MgAl2Te4 (I-4) was studied in r²SCAN+rVV10, where its vib. entropy (50 K) equals 45.5 J/(mol K), its vib. entropy (100 K) equals 106.4 J/(mol K), its vib. entropy (200 K) equals 197.4 J/(mol K), its vib. entropy (298 K) equals 260.4 J/(mol K), its vib. entropy (600 K) equals 377.3 J/(mol K) and its vib. entropy (1000 K) equals 465.5 J/(mol K).
Within r2SCAN, TlAgS (Pnma) is found to have a vib. entropy (50 K) of 43.5 J/(mol K), a vib. entropy (100 K) of 80.4 J/(mol K), a vib. entropy (200 K) of 126.0 J/(mol K), a vib. entropy (298 K) of 154.5 J/(mol K), a vib. entropy (600 K) of 206.1 J/(mol K) and a vib. entropy (1000 K) of 243.9 J/(mol K). In experiments on TlAgS (Pnma), the standard entropy is 136.7 J/(mol K) (298 K, EMF).
Nd3Au3Sb4 (I-43d) was studied in r²SCAN+rVV10, where its vib. entropy (50 K) equals 73 J/(mol K), its vib. entropy (100 K) equals 190 J/(mol K), its vib. entropy (200 K) equals 345 J/(mol K), its vib. entropy (298 K) equals 441 J/(mol K), its vib. entropy (600 K) equals 614 J/(mol K) and its vib. entropy (1000 K) equals 740 J/(mol K).
Within r2SCAN, OsTe2 (Pnnm) is found to have a vib. entropy (50 K) of 8.1 J/(mol K), a vib. entropy (100 K) of 32.4 J/(mol K), a vib. entropy (200 K) of 73.5 J/(mol K), a vib. entropy (298 K) of 101.1 J/(mol K), a vib. entropy (600 K) of 152.1 J/(mol K) and a vib. entropy (1000 K) of 189.9 J/(mol K).
Sr3Ge2P4 (P21/c) was studied in r²SCAN+rVV10, where its vib. entropy (50 K) equals 27.9 J/(mol K), its vib. entropy (100 K) equals 92.7 J/(mol K), its vib. entropy (200 K) equals 205.2 J/(mol K), its vib. entropy (298 K) equals 284.4 J/(mol K), its vib. entropy (600 K) equals 434.7 J/(mol K) and its vib. entropy (1000 K) equals 548.1 J/(mol K).
Sr2Ag2TeSeF2 (P4mm) was studied in r2SCAN, where its vib. entropy (50 K) equals 52.8 J/(mol K), its vib. entropy (100 K) equals 132.8 J/(mol K), its vib. entropy (200 K) equals 248.0 J/(mol K), its vib. entropy (298 K) equals 322.4 J/(mol K), its vib. entropy (600 K) equals 458.4 J/(mol K) and its vib. entropy (1000 K) equals 559.2 J/(mol K).
Within r²SCAN+rVV10, Rb2SiAs2 (Ibam) is found to have a vib. entropy (50 K) of 38.5 J/(mol K), a vib. entropy (100 K) of 89.5 J/(mol K), a vib. entropy (200 K) of 158.5 J/(mol K), a vib. entropy (298 K) of 203.5 J/(mol K), a vib. entropy (600 K) of 287.5 J/(mol K) and a vib. entropy (1000 K) of 350.5 J/(mol K).
Within r2SCAN, Lu3ScO6 (R-3) is found to have a vib. entropy (50 K) of 14 J/(mol K), a vib. entropy (100 K) of 51 J/(mol K), a vib. entropy (200 K) of 134 J/(mol K), a vib. entropy (298 K) of 206 J/(mol K), a vib. entropy (600 K) of 359 J/(mol K) and a vib. entropy (1000 K) of 481 J/(mol K).
Within r²SCAN+U, SrCo2O4 (P21/m) is found to have a vib. entropy (50 K) of 3.5 J/(mol K), a vib. entropy (100 K) of 18.9 J/(mol K), a vib. entropy (200 K) of 63.7 J/(mol K), a vib. entropy (298 K) of 107.8 J/(mol K), a vib. entropy (600 K) of 209.3 J/(mol K) and a vib. entropy (1000 K) of 293.3 J/(mol K).
Within r²SCAN+rVV10, Cs2HgPdCl6 (I4/mmm) is found to have a vib. entropy (50 K) of 99 J/(mol K), a vib. entropy (100 K) of 210 J/(mol K), a vib. entropy (200 K) of 355 J/(mol K), a vib. entropy (298 K) of 448 J/(mol K), a vib. entropy (600 K) of 618 J/(mol K) and a vib. entropy (1000 K) of 745 J/(mol K).
NaO3 (Imm2) was studied in r2SCAN, where its vib. entropy (50 K) equals 10.0 J/(mol K), its vib. entropy (100 K) equals 33.2 J/(mol K), its vib. entropy (200 K) equals 73.6 J/(mol K), its vib. entropy (298 K) equals 102.8 J/(mol K), its vib. entropy (600 K) equals 162.0 J/(mol K) and its vib. entropy (1000 K) equals 210.0 J/(mol K).
YAuSn (P63mc) was studied in r2SCAN, where its vib. entropy (50 K) equals 20.1 J/(mol K), its vib. entropy (100 K) equals 53.1 J/(mol K), its vib. entropy (200 K) equals 98.4 J/(mol K), its vib. entropy (298 K) equals 126.9 J/(mol K), its vib. entropy (600 K) equals 178.5 J/(mol K) and its vib. entropy (1000 K) equals 216.6 J/(mol K).
Ca2AlVO5 (Cm) was studied in r²SCAN+U, where its vib. entropy (50 K) equals 6.3 J/(mol K), its vib. entropy (100 K) equals 32.4 J/(mol K), its vib. entropy (200 K) equals 99.9 J/(mol K), its vib. entropy (298 K) equals 161.1 J/(mol K), its vib. entropy (600 K) equals 294.3 J/(mol K) and its vib. entropy (1000 K) equals 403.2 J/(mol K).
Within r2SCAN, Zr2Ga3 (Fdd2) is found to have a vib. entropy (50 K) of 12.5 J/(mol K), a vib. entropy (100 K) of 52.0 J/(mol K), a vib. entropy (200 K) of 120.0 J/(mol K), a vib. entropy (298 K) of 165.5 J/(mol K), a vib. entropy (600 K) of 250.5 J/(mol K) and a vib. entropy (1000 K) of 313.5 J/(mol K).
Rb2MnTe2 (Ibam) was studied in r²SCAN+rVV10, where its vib. entropy (50 K) equals 54.5 J/(mol K), its vib. entropy (100 K) equals 118.5 J/(mol K), its vib. entropy (200 K) equals 197.0 J/(mol K), its vib. entropy (298 K) equals 245.5 J/(mol K), its vib. entropy (600 K) equals 331.5 J/(mol K) and its vib. entropy (1000 K) equals 395.0 J/(mol K).
Within r²SCAN+U, MgNiGe2O6 (C2/c) is found to have a vib. entropy (50 K) of 8 J/(mol K), a vib. entropy (100 K) of 38 J/(mol K), a vib. entropy (200 K) of 110 J/(mol K), a vib. entropy (298 K) of 175 J/(mol K), a vib. entropy (600 K) of 320 J/(mol K) and a vib. entropy (1000 K) of 439 J/(mol K).
PdSeO3 (C2/m) was studied in r²SCAN+rVV10, where its vib. entropy (50 K) equals 13.0 J/(mol K), its vib. entropy (100 K) equals 35.0 J/(mol K), its vib. entropy (200 K) equals 76.5 J/(mol K), its vib. entropy (298 K) equals 111.0 J/(mol K), its vib. entropy (600 K) equals 184.5 J/(mol K) and its vib. entropy (1000 K) equals 245.0 J/(mol K).
Ba(IO3)2 (C2/c) was studied in r2SCAN, where its vib. entropy (50 K) equals 32.4 J/(mol K), its vib. entropy (100 K) equals 87.3 J/(mol K), its vib. entropy (200 K) equals 176.4 J/(mol K), its vib. entropy (298 K) equals 242.1 J/(mol K), its vib. entropy (600 K) equals 378.0 J/(mol K) and its vib. entropy (1000 K) equals 486.9 J/(mol K). In experiments on it, the standard entropy is 249.4 J/(mol K) (298.15 K).
Ni2PtS6 (C2/m) was studied in r²SCAN+rVV10, where its vib. entropy (50 K) equals 14.4 J/(mol K), its vib. entropy (100 K) equals 51.3 J/(mol K), its vib. entropy (200 K) equals 139.5 J/(mol K), its vib. entropy (298 K) equals 212.4 J/(mol K), its vib. entropy (600 K) equals 357.3 J/(mol K) and its vib. entropy (1000 K) equals 469.8 J/(mol K).
K3HoSi2O7 (P63/mcm) was studied in r2SCAN, where its vib. entropy (50 K) equals 23 J/(mol K), its vib. entropy (100 K) equals 87 J/(mol K), its vib. entropy (200 K) equals 203 J/(mol K), its vib. entropy (298 K) equals 291 J/(mol K), its vib. entropy (600 K) equals 480 J/(mol K) and its vib. entropy (1000 K) equals 636 J/(mol K).
Within r2SCAN, scheelite SrWO4 (I41/a) is found to have a vib. entropy (50 K) of 13.8 J/(mol K), a vib. entropy (100 K) of 43.8 J/(mol K), a vib. entropy (200 K) of 97.8 J/(mol K), a vib. entropy (298 K) of 139.8 J/(mol K), a vib. entropy (600 K) of 228.6 J/(mol K) and a vib. entropy (1000 K) of 300.6 J/(mol K). In the lab, it shows a standard entropy of 138 J/(mol K) (tetragonal).
Within r²SCAN+rVV10, cinnabar (HgS) (P3221) is found to have a vib. entropy (50 K) of 19.8 J/(mol K), a vib. entropy (100 K) of 39.4 J/(mol K), a vib. entropy (200 K) of 66.2 J/(mol K), a vib. entropy (298 K) of 84.2 J/(mol K), a vib. entropy (600 K) of 117.8 J/(mol K) and a vib. entropy (1000 K) of 143.0 J/(mol K). In experiments on it, the standard entropy is 82.4 J/(mol K) (298 K, red form).
TaNiB2 (Pnma) was studied in r2SCAN, where its vib. entropy (50 K) equals 3.2 J/(mol K), its vib. entropy (100 K) equals 16.0 J/(mol K), its vib. entropy (200 K) equals 44.8 J/(mol K), its vib. entropy (298 K) equals 70.0 J/(mol K), its vib. entropy (600 K) equals 128.0 J/(mol K) and its vib. entropy (1000 K) equals 176.0 J/(mol K).
Ca3Mn2Si3O12 (I41/a) was studied in r²SCAN+U, where its vib. entropy (50 K) equals 10 J/(mol K), its vib. entropy (100 K) equals 54 J/(mol K), its vib. entropy (200 K) equals 180 J/(mol K), its vib. entropy (298 K) equals 302 J/(mol K), its vib. entropy (600 K) equals 584 J/(mol K) and its vib. entropy (1000 K) equals 820 J/(mol K).
Within r2SCAN, KCa(CO3)F (P-6m2) is found to have a vib. entropy (50 K) of 12.6 J/(mol K), a vib. entropy (100 K) of 50.4 J/(mol K), a vib. entropy (200 K) of 115.5 J/(mol K), a vib. entropy (298 K) of 163.1 J/(mol K), a vib. entropy (600 K) of 261.1 J/(mol K) and a vib. entropy (1000 K) of 342.3 J/(mol K).
SrGaS3 (P-1) was studied in r2SCAN, where its vib. entropy (50 K) equals 20.5 J/(mol K), its vib. entropy (100 K) equals 57.5 J/(mol K), its vib. entropy (200 K) equals 119.0 J/(mol K), its vib. entropy (298 K) equals 162.5 J/(mol K), its vib. entropy (600 K) equals 245.5 J/(mol K) and its vib. entropy (1000 K) equals 308.0 J/(mol K).
Within r2SCAN, SrGeF6 (R-3) is found to have a vib. entropy (50 K) of 36.8 J/(mol K), a vib. entropy (100 K) of 80.0 J/(mol K), a vib. entropy (200 K) of 156.0 J/(mol K), a vib. entropy (298 K) of 216.0 J/(mol K), a vib. entropy (600 K) of 340.8 J/(mol K) and a vib. entropy (1000 K) of 439.2 J/(mol K).
CaC2O2N2 (R3c) was studied in r2SCAN, where its vib. entropy (50 K) equals 8.4 J/(mol K), its vib. entropy (100 K) equals 28.0 J/(mol K), its vib. entropy (200 K) equals 67.9 J/(mol K), its vib. entropy (298 K) equals 100.8 J/(mol K), its vib. entropy (600 K) equals 182.0 J/(mol K) and its vib. entropy (1000 K) equals 257.6 J/(mol K).
Within r2SCAN, Zn3Ta2O8 (C2/c) is found to have a vib. entropy (50 K) of 23 J/(mol K), a vib. entropy (100 K) of 77 J/(mol K), a vib. entropy (200 K) of 182 J/(mol K), a vib. entropy (298 K) of 272 J/(mol K), a vib. entropy (600 K) of 465 J/(mol K) and a vib. entropy (1000 K) of 624 J/(mol K).
Within r2SCAN, CsCl-type VRu is found to have a vib. entropy (50 K) of 5.6 J/(mol K), a vib. entropy (100 K) of 21.0 J/(mol K), a vib. entropy (200 K) of 47.4 J/(mol K), a vib. entropy (298 K) of 65.4 J/(mol K), a vib. entropy (600 K) of 99.2 J/(mol K) and a vib. entropy (1000 K) of 124.4 J/(mol K).
Within r2SCAN, Cu2HgSiS4 (Pmn21) is found to have a vib. entropy (50 K) of 39.2 J/(mol K), a vib. entropy (100 K) of 94.4 J/(mol K), a vib. entropy (200 K) of 186.4 J/(mol K), a vib. entropy (298 K) of 253.6 J/(mol K), a vib. entropy (600 K) of 384.0 J/(mol K) and a vib. entropy (1000 K) of 484.0 J/(mol K).
Ca4Al2Si2O11 (C2) was studied in r2SCAN, where its vib. entropy (50 K) equals 11 J/(mol K), its vib. entropy (100 K) equals 63 J/(mol K), its vib. entropy (200 K) equals 196 J/(mol K), its vib. entropy (298 K) equals 315 J/(mol K), its vib. entropy (600 K) equals 585 J/(mol K) and its vib. entropy (1000 K) equals 811 J/(mol K).